First-principles data

ZrP₂S₆ [P4₂/m, No. 84]; GW (G0W0 from r2SCAN); computed minimum vertical gap between the valence and conduction bands 3.26 eV; quasi-particle pole strength at the valence band top 0.75; QP weight at the CBM 0.76; bandgap calculated with spin–orbit coupling (SOC) 2.90 eV; computed minimum direct band gap with spin-orbit coupling 3.25 eV
Cu3NbSe2S2 [Cmm2]; HSE06 hybrid DFT; computed minimum vertical gap between the valence and conduction bands 2.84 eV; bandgap calculated with spin–orbit coupling (SOC) 2.30 eV
Al(OH)F₂ [I4₁/amd, No. 141]; HSE06 hybrid DFT; computed minimum vertical gap between the valence and conduction bands 7.64 eV; ρ_calc 2.31 g cm⁻³; formation energy ΔEcp relative to the most competing phases 7 meV/atom
PaVCl6 [C2/m]; HSE06 hybrid DFT; computed minimum vertical gap between the valence and conduction bands 3.22 eV
Ca₃Ni₃PdO₈ [R3̄m, No. 166]; HSE06 hybrid DFT; computed minimum vertical gap between the valence and conduction bands 3.23 eV
Bi₄(BO₃)₄(O₂) [P1̄, No. 2]; HSE06 hybrid DFT; computed minimum vertical gap between the valence and conduction bands 2.90 eV; bandgap calculated with spin–orbit coupling (SOC) 2.87 eV
BaCaCoF6 [P-31c]; HSE06 hybrid DFT; computed minimum vertical gap between the valence and conduction bands 5.23 eV
SrV(AsO₄)₂ [C2/m, No. 12]; HSE06 hybrid DFT; computed minimum vertical gap between the valence and conduction bands 3.27 eV
chrysene (C₁₈H₁₂); HSE06 hybrid DFT; computed minimum vertical gap between the valence and conduction bands 3.18 eV; bandgap calculated with spin–orbit coupling (SOC) 3.10 eV; vs experimental value: optical gap = 3.3 eV (20 K, transmission EELS)
AgHgTeCl [Pbam, No. 55]; HSE06 hybrid DFT; computed minimum vertical gap between the valence and conduction bands 1.65 eV
AgPS₂ [R3̄, No. 148]; HSE06 hybrid DFT; computed minimum vertical gap between the valence and conduction bands 2.82 eV; bandgap calculated with spin–orbit coupling (SOC) 2.70 eV
Ga4GeSb2Te [I-4]; r2SCAN meta-GGA; computed minimum vertical gap between the valence and conduction bands 0.55 eV
barite (barium sulfate); r2SCAN meta-GGA; computed minimum vertical gap between the valence and conduction bands 7.07 eV
Sm₂Mn₃Sb₄S₁₂ [C2/m, No. 12], with r2SCAN cell and atomic positions; LAK (remark: 4f levels left out); computed minimum vertical gap between the valence and conduction bands 1.63 eV; vs experimental value: optical gap = 1.5 eV
Sr2Zr7O16 [R-3]; HSE06 hybrid DFT; computed minimum vertical gap between the valence and conduction bands 5.83 eV; bandgap calculated with spin–orbit coupling (SOC) 5.67 eV
Cs₂CuF₈ [C2/m, No. 12]; HSE06 hybrid DFT; computed minimum vertical gap between the valence and conduction bands 2.10 eV